With r2SCAN+U, we obtain for MgCo3P8O24 (C2, no. 5) an E_form of -2.35 eV atom⁻¹.

Calculations on 1T-SnSe2 (P-3m1) with DFT-PBE yield an E_form of -0.34 eV atom⁻¹. When it is measured, the formation enthalpy is -124.7 kJ/mol (298 K).

Calculations on sternbergite (AgFe2S3) (Cmce, no. 64) with DFT-r2SCAN yield an E_form of -0.50 eV atom⁻¹.

Calculations on Mn3RhS6 (R-3, no. 148) with DFT-r2SCAN yield an E_form of -0.77 eV atom⁻¹.

Calculations on Ca2NdRuO6 (Fm-3m, no. 225) with SOGGA11 (remark: doubtful) yield an E_form of -1.87 eV atom⁻¹.

Calculations on In4BaAs2 (R-3m, no. 166) with DFT-r2SCAN yield an E_form of -0.29 eV atom⁻¹.

Calculations on Ga6AlSn (P4/mmm, no. 123) with DFT-r2SCAN yield an E_form of 0.17 eV atom⁻¹.

Calculations on ZnCN2 (R-3m, no. 166) with rev-vdW-DF2 yield an E_form of -0.05 eV atom⁻¹.

With DFT-r2SCAN, we obtain for IrNiGe2Si2 (R-3m) an E_form of -0.24 eV atom⁻¹.

With r2SCAN+D3, we obtain for C14 TiMn2 an E_form of -0.14 eV atom⁻¹. In the lab, it shows a formation enthalpy of -87 kJ/mol, or -0.3 eV per atom (at 298 K, by drop calorimetry).

Calculations on Tl2MnF4 (I4/mmm) with N12 yield an E_form of -2.01 eV atom⁻¹.

With r2SCAN+D3(BJ)-ATM, we obtain for ZrTiNbSb (I4/mmm, no. 139) an E_form of -0.41 eV atom⁻¹.

Calculations on YNi2Cu (R-3m) with DFT-HSE06 (remark: doubtful: it includes the strain energy of another functional's geometry) yield an E_form of -0.24 eV atom⁻¹.

With r2SCAN+rVV10, we obtain for Na3AgGeTe4 (P-43n) an E_form of -0.55 eV atom⁻¹.

Calculations on HfPd2 (I4/mmm, no. 139) with RPA@r2SCAN yield an E_form of -0.82 eV atom⁻¹.

With DFT-r2SCAN, we obtain for HfRh3 (Pm-3m, no. 221) an E_form of -0.80 eV atom⁻¹.

Calculations on La2YF3Br6 (C2/m) with HSE06+D3(BJ) yield an E_form of -3.00 eV atom⁻¹.

Calculations on TiFe3C (Pm-3m, no. 221) with DFT-r2SCAN yield an E_form of -0.04 eV atom⁻¹.

With HSE06, corrected for spin-orbit coupling, we obtain for C15 LaPt2 (Fd-3m, no. 227) an E_form of -1.17 eV atom⁻¹.

With r2SCAN+rVV10, we obtain for La6P2NTe3 (C2/m, no. 12) an E_form of -1.79 eV atom⁻¹.

Calculations on SnBi (Fmmm) with r2SCAN+rVV10 yield an E_form of 0.08 eV atom⁻¹.

Calculations on GdBiF6 (Amm2, no. 38) with DFT-r2SCAN yield an E_form of -3.49 eV atom⁻¹.

Calculations on Zr3Ni12In (P4/mmm) with DFT-r2SCAN yield an E_form of -0.33 eV atom⁻¹.

With DFT-r2SCAN, we obtain for Ca6Sn2O (Fm-3m, no. 225) an E_form of -1.23 eV atom⁻¹.